1. LiCuZnIn2Te5 (P1): r2SCAN+rVV10 G-modulus 17 GPa, E 46 GPa
2. Zr₈Cu (I4/mmm): r2SCAN meta-GGA G-modulus 20.4 GPa, E 57.1 GPa, ν 0.40, ρ 6.69 g/cm³, bulk modulus (K) 90.8 GPa, AU 6.2
3. antiperovskite Lu₃InN: r2SCAN meta-GGA G-modulus 79.6 GPa, E 190 GPa, ν 0.19, ρ 10.8 g/cm³, bulk modulus (K) 104 GPa, AU 0.00
4. LaScIn₆ (P4/mmm): r2SCAN meta-GGA G-modulus 27.9 GPa, E 72.4 GPa, ν 0.30, ρ 7.28 g/cm³, bulk modulus (K) 59.0 GPa, AU 0.03
5. Ca8ZnSn2 (C2/m): r2SCAN meta-GGA G-modulus 15.0 GPa, E 37.9 GPa, ν 0.26, ρ 2.89 g/cm³, bulk modulus (K) 24.8 GPa, AU 2.1
6. RhAsSe (P2₁3): r2SCAN+rVV10 G-modulus 94 GPa, E 234 GPa
7. CdIn2SiO6 (Cmc21): r2SCAN meta-GGA G-modulus 56.5 GPa, E 150 GPa
8. TlAs₂O₆ (P3̄1m): r2SCAN+rVV10 G-modulus 53 GPa, E 139 GPa
9. Mg2ZnO3 (Cmc21): r2SCAN meta-GGA G-modulus 47 GPa, E 127 GPa
10. CaTiIr (P4/nmm): r2SCAN meta-GGA G-modulus 15.3 GPa, E 42.8 GPa, ν 0.40, ρ 7.01 g/cm³, bulk modulus (K) 63.1 GPa, AU 2.3
11. barite-type KClO₄: r2SCAN meta-GGA G-modulus 9.7 GPa, E 25.3 GPa, ν 0.30, ρ 2.57 g/cm³, bulk modulus (K) 21.6 GPa, AU 0.71 [measured: density = 2.52 g/cm³ (rhombic, 283 K), bulk modulus = 20.7 GPa (orthorhombic, powder, high-pressure EDXRD)]
12. La₃AuIn₃Ge₂ (P6̄2m): r2SCAN meta-GGA G-modulus 28.8 GPa, E 75.7 GPa, ν 0.31, ρ 7.98 g/cm³, bulk modulus (K) 67.7 GPa, AU 1.4
13. ScSnO₂ (R3̄m): r2SCAN meta-GGA G-modulus 58 GPa, E 151 GPa
14. Na₃SiO₃(OH)·H₂O (P2₁/c): r2SCAN meta-GGA G-modulus 26.9 GPa, E 69.1 GPa, ν 0.28, ρ 2.40 g/cm³, bulk modulus (K) 51.9 GPa, AU 0.40
15. Sc₁₅Ru₂₀In₄Ga (P1): r2SCAN meta-GGA G-modulus 71 GPa, E 185 GPa
16. C13H17N3O (Cc): r2SCAN+rVV10 G-modulus 5.8 GPa, E 15.0 GPa, ν 0.29, ρ 1.34 g/cm³, bulk modulus (K) 11.7 GPa, AU 2.0